Calculated properties

Within PET-OMAD-S (machine-learned potential), antifluorite lithium selenide is found to have a cell volume per atom of 18 Å³ per atom. When it is measured, the volume is 18.05 Å³/atom (diffraction).

Within DFT (PBE), orthorhombic SbAl (Pmmn, No. 59) (remark: doubtful: it relaxed to a cell whose proportions differ from the given one's by over 8%) is found to have a theoretical energy gap of 0.0 eV. When SbAl (F-43m) is measured, the band gap is 1.6 eV (300 K).

Within DFT-LDA, cubic magnesium stannide is found to have a minimum optical phonon frequency ω<sub>min</sub> at the Γ point (imaginary modes negative) of 196.1 1/cm.

Within isotropic Eliashberg theory in PBEsol, tetragonal Pt<sub>3</sub>SrP (P4mm, No. 99) is found to have an isotropic Eliashberg T<sub>c</sub> of 5.3 K. Experimentally, Pt3SrP (antiperovskite-based tetragonal, P4/nmm) has a superconducting temperature of 8.4 K.

Nowotny–Juza lithium zinc arsenide was studied in r2SCAN+rVV10, where its K<sub>0</sub> equals 63 GPa.

tetragonal ScY<sub>2</sub>Si<sub>2</sub> (P4/mbm, No. 127) was studied in r2SCAN meta-GGA, where its flat-surface solar absorptance equals 52 %, its −Re(ε)/Im(ε) at a wavelength of 633 nm equals 0.00, its spectral reflectance at 633 nm equals 46 %, its 633 nm reflectivity contrast between light polarizations equals 2 points and its principal plasma energy ratio ħω_p,mid/ħω_p,max equals 1.

GaSb (gallium antimonide) (uniaxially strained by -2% along [001]) was studied in DFT (PBEsol), where its Debye temperature (elastic) equals 255.4 K. In the lab, unstrained GaSb (F-43m) shows a Debye temperature of 266 K.

tetragonal TiHfCN (P4/mmm, No. 123) was studied in SevenNet-0 (machine-learned potential), where its cell volume per atom equals 11 Å³ per atom.

zinc-blende cadmium selenide was studied in DFT (PBEsol), where its cell volume per atom equals 28 Å³ per atom. As measured, CdSe (P63mc) has a volume of 28.05 Å³/atom (diffraction).

monoclinic TaSbO<sub>4</sub> (C2/c, No. 15) was studied in HSE06 hybrid DFT, where its total magnetic moment per atom equals 0.0 Bohr magnetons per atom.

Within r2SCAN meta-GGA, monoclinic Hg<sub>8</sub>PdMn (Pm, No. 6) is found to have a cell volume per atom of 24 Å³ per atom.

trigonal Cu<sub>2</sub>AgRu (P3m1, No. 156) was studied in r2SCAN meta-GGA, where its C<sub>13</sub> equals 101.8 GPa, its C<sub>33</sub> equals 261.8 GPa, its C<sub>44</sub> equals 41.43 GPa, its direction-averaged Drude plasma frequency equals 6.306 eV, its bare in-plane plasma frequency ω<sub>p</sub>,ab equals 6.849 eV and its c-axis Drude plasma frequency equals 5.049 eV.

Within r2SCAN+D4, tetragonal ordered Ga<sub>0.5</sub>Al<sub>0.5</sub>Cl<sub>2</sub> (I-42m, No. 121) is found to have a cell volume per atom of 28 Å³ per atom.

orthorhombic AlCoZr (Cmcm, No. 63) was studied in DFT (PBE), where its theoretical density equals 6.36 g cm⁻³, its energy above the convex hull of competing phases equals 72 meV/atom, its cohesion energy equals 5.38 eV/atom and its N(E<sub>F</sub>) equals 0.85 per eV per atom.

orthorhombic Al<sub>3</sub>PAsSb (Imm2, No. 44) was studied in PBEsol+D3, where its theoretical energy gap equals 1.0 eV.

Within MACE-MPA-0 (machine-learned potential), a neutral vacancy on the Bi sublattice (VBi) in trigonal Bi<sub>2</sub>Mg<sub>2</sub>Yb (P-3m1, No. 164) (-1.2% biaxial (0001) strain, 30-atom supercell, elemental reference states) is found to have a formation energy E<sub>f</sub> of 2.3 eV.